Simulation summary

r²SCAN predicts that Na3Y4AgSe4S4 in Cm has a net moment of 0.00 μB per atom. SevenNet-l3i5 (machine-learned potential) predicts that CdSc2HfO6 in P-6m2 has a volume of 13.5 Å³ per atom. r²SCAN gives NiCu$_2$S$_3$ in Imm2, No. 44 a field gradient Vzz (Cu) of -0.45 ×10²¹ V/m², a field gradient's asymmetry (Cu) of 0.77, a quadrupole coupling size (Cu) of 2.39 MHz, a highest NQR line (Cu) of 1.31 MHz, a field gradient Vzz (Ni) of -1.17 ×10²¹ V/m² and a field gradient's asymmetry (Ni) of 0.33. r2SCAN with spin–orbit coupling gives hole carriers in triarsenic acid in P-1, No. 2 (remark: The holes are so heavy that they may hop rather than move in bands, which the calculation assumes) a highest power factor over relaxation time (300 K) of 7.9 ×10¹⁰ W/(m K² s), a highest power factor over relaxation time (600 K) of 12 ×10¹⁰ W/(m K² s) and a highest power factor over relaxation time (900 K) of 13 ×10¹⁰ W/(m K² s). r²SCAN predicts that Tb3Ni6Al2 in Im-3m has a shear modulus of 54.0 GPa, a Young's modulus of 139 GPa, a Poisson ratio of 0.29, a density of 8.38 g/cm³, a hydrostatic bulk modulus of 108 GPa and a universal anisotropy index of 0.39. r2SCAN with HSE06 band edges predicts that an O$_{i}$ center in calcite-type indium(III) borate in R-3c, No. 167 has a unpaired electrons (charge +2) of 0.00, a unpaired electrons (charge +1) of 1, a unpaired electrons (charge 0) of 0.00, a unpaired electrons (charge -1) of 1 and a unpaired electrons (charge -2) of 0.00. HSEsol predicts that WZn6 in Fm-3m has a calculated band gap of 0.00 eV. r²SCAN gives InRhMg$_2$ in P4/mmm, No. 123 a mean Bader basin volume (Mg) of 6.0 Å³, a mean Bader basin volume (Rh) of 30.1 Å³ and a mean Bader basin volume (In) of 31.2 Å³. r2SCAN+rVV10 gives C$_{28}$H$_{36}$S$_2$ in P-1, No. 2 a mean Bader basin volume (C) of 9.3 Å³, a mean Bader basin volume (H) of 6.6 Å³ and a mean Bader basin volume (S) of 26.2 Å³. r²SCAN predicts that In$_2$Pt$_4$YCa in P-6m2, No. 187 has a plasma frequency of 4.68 eV, a rms Fermi velocity of 6.89 ×10⁵ m/s, a resistivity times mean free path of 16.2 ×10⁻¹⁶ Ω m², a lowest plasma frequency of 3.98 eV, a highest plasma frequency of 4.99 eV and a resistivity times mean free path along best axis of 14.7 ×10⁻¹⁶ Ω m². AM05 predicts that c-trizirconium tetranitride in I-43d, No. 220 (-0.5% biaxial strain in the (110) plane) has a volume of 10.7 Å³ per atom. Experiment gives unstrained Zr3N4 (I-43d) a volume of 10.94 Å³/atom (diffraction). r²SCAN gives PbRb$_2$As$_2$O$_7$ in C2/c, No. 15 a mean Bader charge (Rb) of 0.88 e, a mean Bader charge (Pb) of 1.54 e, a mean Bader charge (As) of 2.75 e and a mean Bader charge (O) of -1.26 e. r2SCAN with spin–orbit coupling predicts that conduction electrons in half-Heusler RuNbSb (remark: The undoped crystal's own electrons and holes change the coefficient by 10 μV/K or more up to 10¹⁸ per cm³ at 600 K and up to 10¹⁹ at 900 K, and the second set's often at heavier doping and lower temperature too. Those values hang on the gap, and on giving electrons and holes the same relaxation time. HSE06 gives these bands a gap of 1.00 eV) has a highest power factor over relaxation time (300 K) of 7.0 ×10¹⁰ W/(m K² s), a highest power factor over relaxation time (600 K) of 27 ×10¹⁰ W/(m K² s) and a highest power factor over relaxation time (900 K) of 60 ×10¹⁰ W/(m K² s). r²SCAN predicts that magnesium wolframate in Pbcn, No. 60 has a bulk over shear modulus of 1.82, a longitudinal sound speed of 5.65 km/s, a transverse sound speed of 3.18 km/s, a mean sound speed of 3.54 km/s, a Debye temperature of 472 K and a minimum lattice thermal conductivity of 1.3 W/(m K). r²SCAN predicts that silver metaborate in I-42d, No. 122 has an energy of formation of -1.55 eV per atom. r2SCAN with spin–orbit coupling gives holes in the valence band of InPSe₃S in P1 a Seebeck coefficient at 900 K (doping 1e+18 per cm³) of 728 μV/K, a Seebeck coefficient at 900 K (doping 1e+19 per cm³) of 531 μV/K, a Seebeck coefficient at 900 K (doping 1e+20 per cm³) of 339 μV/K and a Seebeck coefficient at 900 K (doping 1e+21 per cm³) of 174 μV/K. r²SCAN predicts that Pd$_8$SbP$_2$ in C2/m, No. 12 has a resistivity times mean free path along worst axis of 19.6 ×10⁻¹⁶ Ω m². MACE-MPA-0 (machine-learned potential) predicts that NdMg$_3$ in Fm-3m, No. 225 has an energy of formation of -0.12 eV per atom. r2SCAN+rVV10 predicts that TiSmCsS$_4$ in P2$_1$/m, No. 11 has a mean Bader charge (Cs) of 0.84 e, a mean Bader charge (Sm) of 1.96 e, a mean Bader charge (Ti) of 1.77 e and a mean Bader charge (S) of -1.14 e. r²SCAN predicts that AlMo$_2$Ti in Fm-3m, No. 225 has an energy of formation of 0.03 eV per atom. PBEsol+DMFT predicts that Sr2Ru4Ge2AsP in Amm2 has a largest lasting moment of a d shell in the paramagnet of 0.076 μB, a largest instantaneous moment of a d shell of 1.431 μB and a mass enhancement of the quasiparticles of 1.114. PET-OMat-S (machine-learned potential) gives Ga$_2$IrRuY in I-4m2, No. 119 an elastic constant C44 of 24.81 GPa, a Poisson's ratio (Hill average) of 0.361, a longitudinal speed of sound in a polycrystal of 4.340 km/s, a transverse speed of sound in a polycrystal of 2.026 km/s and an elastic Debye temperature of 258.1 K. r²SCAN predicts that InAuNi$_2$ in P4/mmm, No. 123 has an energy of formation of -0.10 eV per atom. a photodiode's simulation (drift-diffusion, with HSE06's gap and AMSET on r2SCAN's bands) gives MgGeAsP in I2$_1$2$_1$2$_1$, No. 24 (wavelength: 470, thickness: 500, diameter: 20, bias: 1.2, gap: HSE06, bands: semilocal) a quantum efficiency at 470 nm of 100 % and a saturation current density of 5752.5 A/cm².